[DFT (r2SCAN)] AuPt2Fe (#123): volume = 15.3 Å³ per atom
[DFT (r2SCAN)] Ga2AgSr2 (#12): volume = 27.5 Å³ per atom
[DFT (r2SCAN)] Rh5Mg2P3 (#36): volume = 14.1 Å³ per atom
[DFT (r2SCAN)] Ru3TaP2 (#26): volume = 13.6 Å³ per atom
[DFT (r2SCAN)] Mg6YBa (#187): volume = 28.3 Å³ per atom
[DFT (r2SCAN)] PdRhLaGe2 (#129): volume = 19.1 Å³ per atom
[optB86b-vdW] Al2CuRu3 (#123): volume = 13.2 Å³ per atom
[DFT (r2SCAN)] Al3Ga2Sr2 (#12): volume = 25.2 Å³ per atom
[DFT (r2SCAN)] Cd4RhLa2Ge2 (#139): volume = 24.1 Å³ per atom
[DFT (r2SCAN)] white tin (Sn), [001] axis strained uniaxially by +2.4%: volume = 28.0 Å³ per atom; vs experimental value: unstrained Sn (I41/amd): volume = 27.05 Å³/atom (diffraction)
[r2SCANh] CuTaWO6 (P-421m): volume = 11.7 Å³ per atom
[DFT (PBEsol)] GaAl3AsSb3 (R3m): volume = 27.4 Å³ per atom